Calculated properties

BaSrSnO4 [Cmcm] | r²SCAN | quadrupole coupling size (Sr) 32.8 MHz | highest NQR line (Sr) 5.47 MHz | field gradient Vzz (Sn) -7.79 ×10²¹ V/m² | field gradient's asymmetry (Sn) 0.01
Cd3SeC3 [P-6m2] | HISS | theoretical band gap 0.00 eV
silver aluminium oxide [P3m1] | GGA-PBEsol | volume 10.6 Å³/atom; vs measured: AgAlO2 (P63/mmc): volume = 11.09 Å³/atom (diffraction)
Sc2PtSi [P21/m] | r²SCAN | absorption of a small sphere in water (400 to 700 nm) 19 μm²/μm³ | absorption of a small sphere in water (700 to 1350 nm) 4.5 μm²/μm³
Cu2HgTiSSe3 [Cm], +1.5% shear strain between [001] and [010] | r²SCAN | theoretical smallest direct gap 0.428 eV
MnVP2O7 [C2] | r2SCAN+U | rms displacement at 298 K (P, a) 0.067 Å | rms displacement at 298 K (P, b) 0.075 Å | rms displacement at 298 K (P, c) 0.068 Å | rms displacement at 298 K (O, a) 0.101 Å | rms displacement at 298 K (O, b) 0.104 Å | rms displacement at 298 K (O, c) 0.100 Å
amorphous Al76Y24 oxide | r²SCAN (remark: a learned potential made the glass) | static dielectric constant 11.3
ZnTiSb2O6 [R3] | r2SCAN+rVV10 | density 5.01 g/cm³ | energy above competing phases 56 meV/atom | cohesive energy 4.95 eV/atom
Zr2Ir3PtSi4 [P-4m2] | r²SCAN | states at Fermi level with spin-orbit coupling 0.30 per eV per atom | cohesive energy with spin-orbit coupling 6.38 eV/atom
CsPrCuTe3 [Cmcm] | r2SCAN, from the optical spectrum | plasma energy of the free electrons 1.79 eV
La2RhPd [P2_1/m] | r²SCAN | states at the Fermi level per eV per atom of its element (La 5d) 0.74 | states at the Fermi level per eV per atom of its element (La 4f) 0.071 | states at the Fermi level per eV per atom of its element (Rh 4d) 0.16 | states at the Fermi level per eV per atom of its element (Pd 4d) 0.087
InTa3(PO4)6 [Pc] | r²SCAN | mean electron mass 5.80 m_e